Within r2SCAN, Al3Pt17Tm4 (Cm) (remark: 4f moments left out) is found to have a net magnetic moment of 0.0 μB per atom. Within r2SCAN, RhBaSi (Pnma) is found to have a width of the hyperbolic range of photon energy of 0.00 eV, a chroma C* of 2, a lightness L* of 67, a redness a* of 2, a yellowness b* of 2 and a least plasma energy over polarisations of 1.33 eV. Within PET-MAD-S 1.6 (machine-learned potential), Al2GaN2As (I-4m2) is found to have a bulk modulus of 139 GPa. Measurements on unstrained InP (zincblende, F-43m) find a band gap of 1.42 eV (0 K). Within PBE, InP (+0.75% biaxial strain in the (111) plane) is found to have a calculated smallest direct gap of 0.548 eV. Within r2SCAN+rVV10, Sn2TlI5 (I4/mcm) is found to have a volume of 37 Å³ per atom. Within r2SCAN, TiLi2O3 (Immm) is found to have a shear modulus of 99 GPa and a Young's modulus of 239 GPa. Zr in CHA-type silica with 2 Ge was studied in our DFT code (rVV10), where its binding of CH3CN equals 113 kJ/mol, its density equals 1.78 g/cm³ and its largest sphere that passes equals 3.6 Å. When PbS2C2N2 (monoclinic, C2/c) is measured, the density is 3.82 g/cm³. PbS2C2N2 (Pm) was studied in r2SCAN, where its density equals 3.54 g/cm³, its energy above competing phases equals 285 meV/atom and its cohesive energy equals 4.70 eV/atom. In the lab, LiGaGeO4 (R-3) shows a volume of 12.41 Å³/atom (diffraction). LiGaGeO4 (Imma) (temperature: 300) was studied in self-consistent phonons (a learned potential corrected by r2SCAN, on DFT's structure as the potential relaxed it when warm), where its lowest static frequency in the superlattice at 300 K by SCPH in a potential corrected to r2SCAN equals 84 cm⁻¹, its static frequency of the softest mode that doubles the cell at 300 K by SCPH in a potential corrected to r2SCAN equals 84 cm⁻¹, its static frequency of the lowest optical mode at Γ at 300 K by SCPH in a potential corrected to r2SCAN equals 122 cm⁻¹, its static frequency of the lowest optical mode at Γ, if it's polar, at 300 K by SCPH in a potential corrected to r2SCAN equals 122 cm⁻¹, its anharmonicity σ at 300 K by SCPH in a potential corrected to r2SCAN equals 0.22 and its volume at 300 K by SCPH in a potential corrected to r2SCAN equals 9.97 Å³ per atom. Within PET-OMAD-S (machine-learned potential), Zr3Hf (Pm-3m) (remark: without LO-TO splitting) is found to have a highest zone-center phonon frequency of 145 cm⁻¹. rock-salt ScAs (+1.2% biaxial strain in the (001) plane) was studied in r2SCAN, where its density of states within about 0.2 eV of the Fermi level equals 0.107 states/eV per atom, its Drude plasma energy (mean over directions) equals 2.466 eV, its Drude plasma energy (in the basal plane) equals 2.434 eV, its Drude plasma energy (along c) equals 2.530 eV, its resistivity times mean free path, ρλ (mean over directions) equals 56.66 10⁻¹⁶ Ω m² and its resistivity times mean free path, ρλ (in the basal plane) equals 57.94 10⁻¹⁶ Ω m². TlTaSe2 (P-6m2) was studied in r2SCAN, where its density equals 9.00 g/cm³, its energy above competing phases equals 17 meV/atom, its cohesive energy equals 4.53 eV/atom and its states at Fermi level equals 0.47 per eV per atom. Pt2Ca2Ge (Immm) was studied in PBE, where its density equals 8.38 g/cm³, its energy above competing phases equals 31 meV/atom, its cohesive energy equals 4.64 eV/atom and its states at Fermi level equals 0.48 per eV per atom. Within r2SCAN, Pt2CeLi2As2 (R-3m) is found to have a largest atomic moment of 0.91 μB, a magnetisation of 0.08 T, a size of the spin polarisation at Fermi level of 64 % and a lead of parallel spins over the best other order of 13 meV per magnetic atom. CdBeSSe (P3m1) (-0.75% biaxial strain in the (0001) plane) was studied in optB86b-vdW, where its hole mass (harmonic mean over directions) equals 0.342 m_e, its energy relative to the unstrained cell equals 0.916 meV/atom and its mean in-plane stress, positive in tension equals -0.788 GPa. Ir2Sr3O9 (C2) was studied in r2SCAN, where its density equals 7.39 g/cm³ and its cohesive energy equals 5.12 eV/atom. Within HSE06, CdMgSSe (R3m) is found to have a calculated smallest direct gap of 2.768 eV. Within r2SCAN+rVV10, a Sr3NPo(110) slab (Pm-3m) is found to have a work function of 2.8 eV. Be (P63/mmc) (+0.8% biaxial strain in the (0001) plane) was studied in PET-MAD-S 1.6 (machine-learned potential) (remark: without LO-TO splitting), where its highest zone-center phonon frequency equals 658 cm⁻¹. Within r2SCAN+D3(BJ), neutral Va_Ga (site 2 of 8) in ordered GaTe0.125Se0.875 (P3m1) (48-atom cell) (remark: doubtful) is found to have a net spin moment of the cell of 0.371 μB and a largest spin moment on one atom of 0.023 μB. ZrLu2O5 (I-4m2) was studied in r2SCAN, where its largest coupling of a longitudinal thickness vibration equals 13.5 %, its largest longitudinal piezoelectric stress coefficient equals 3.68 C/m², its hydrostatic piezoelectric coefficient equals 0.0 pC/N and its largest coupling of a shear thickness vibration equals 75.4 %. Within HSE06, PbAgLiO3 (C2/m) is found to have a calculated band gap of 1.2 eV. Within PBEsol, W2Mo (Immm) is found to have a lowest optical phonon at the zone centre (negative if imaginary) of -46.37 cm⁻¹. Within LDA, a GaAl5N6(10-10) slab (P31m) (14.1 Å film) is found to have a surface electron affinity of 3.0 eV. Within HSE06, LiKS2O7 (C2) is found to have a volume of 16 Å³ per atom. Within PBE force theorem, mean field, VFeF8 (P21) (transition: Néel) is found to have a mean-field Néel temperature by the force theorem of 905 K. CsK2P (Fm-3m) was studied in AM05, where its shear modulus (Hill average) equals 8.88 GPa, its Young's modulus (Hill average) equals 22.74 GPa, its elastic constant C11 equals 26.52 GPa, its elastic constant C12 equals 12.62 GPa and its elastic constant C44 equals 10.46 GPa. ZnNiTi (I4mm) was studied in r2SCAN, where its density equals 7.14 g/cm³, its energy above competing phases equals 85 meV/atom, its cohesive energy equals 3.90 eV/atom and its states at Fermi level equals 0.49 per eV per atom. Pb2GaCl7 (Pmn21) was studied in r2SCAN+rVV10, where its density equals 4.26 g/cm³, its energy above competing phases equals 15 meV/atom and its cohesive energy equals 3.26 eV/atom. Experimentally, unstrained CoFe (CsCl type (B2), Pm-3m) has a saturation moment per atom of 2.35 μB (atomically ordered). CoFe (Cmmm) (+1% uniaxial strain along [001]) was studied in vdW-DF, where its net magnetic moment equals 2.1 μB per atom. CuGaSe2, doped with 10^18 cm⁻³ N, grown at 575 °C with anion share 0.9 and copper share 1 was studied in VASP (PBEsol with hybrid band edges), where its log10 of the holes per cm³ equals 17.58, its acceptor level equals 0.0408 eV and its log10 of the compensating charge per cm³ equals 18.59. When InLiTe2 (I-42d) is measured, the band gap is 1.46 eV (chalcopyrite). chalcopyrite InLiTe2 (I-42d) was studied in HSE06@PBE, where its calculated band gap equals 2.2 eV.